BaSrPd2P2 in P-3m1 was studied in DFT (r2SCAN), where its phonon-limited resistivity at 300 K equals 28.4 μΩ cm. Within r²SCAN+rVV10, monoclinic Br2 I1 La1 N1 Pu1 in C2/m is found to have a distance to the next valence band of its spin of 0.00 eV. BiAlRuO6 in P42nm was studied in DFT (r2SCAN) (remark: without LO-TO splitting), where its highest zone-center phonon equals 747 cm⁻¹. Within r²SCAN with HSE06 band edges, Al_Cu in delafossite cuprous aluminate in R-3m is found to have an emission width at 300 K (hole capture at charge 0) of 0.38 eV. Within DFT (PBEsol), tetragonal Ga2 Li1 Rb1 S4 in I-4 is found to have a formation energy of -0.95 eV per atom. Within r²SCAN+rVV10 shifted to the HSE06 gap, hexagonal Cl2 H1 La1 in P63/mmc is found to have an onset of direct absorption at 1 per μm of 5.69 eV, a calculated onset above band gap of 0.00 eV, an onset of direct absorption at 10 per μm of 5.71 eV, a direct absorption at 589 nm of 0.00 per μm and an efficiency of an ideal solar cell 0.5 μm thick by direct absorption of 0.0 %. Within DFT (PBEsol), hexagonal Ag1 Bi1 Cu1 in P63mc (remark: without LO-TO splitting) is found to have a highest zone-center phonon of 173 cm⁻¹. orthorhombic Ga4 La1 Sc2 in Immm was studied in DFT (r2SCAN) (remark: metallic, and in good metals electrons carry most of the heat), where its bulk over shear modulus equals 1.47, its longitudinal sound speed equals 5.15 km/s, its transverse sound speed equals 3.08 km/s, its mean sound speed equals 3.41 km/s, its Debye temperature equals 363 K and its minimum lattice thermal conductivity equals 0.81 W/(m K). Within DFT (r2SCAN), a (0001) slab of hexagonal C2 Cd1 Hf3 in P63/mmc is found to have a surface energy of 1.58 J/m². MgPdP in P-62m was studied in DFT (r2SCAN), where its unscreened plasma energy of free electrons equals 3.78 eV, its least unscreened plasma energy over polarisations equals 3.26 eV, its lowest plasmon equals 1.84 eV, its width of clear window above plasmon equals 0.00 eV, its sunlight absorbed by an opaque piece equals 49 % and its daylight through a 10 nm film equals 51 %. Sr2GaTaO6 in C2/m was studied in MACE-MPA-0 (machine-learned potential), where its volume equals 12.7 Å³ per atom. Experiment gives Sr2GaTaO6 (I4/m) a volume of 12.27 Å³/atom (298 K, diffraction). Within vdW-DF-cx, tetragonal Al1 Au1 Mg2 Te4 in I-42m is found to have an electron effective mass of 0.12 electron masses.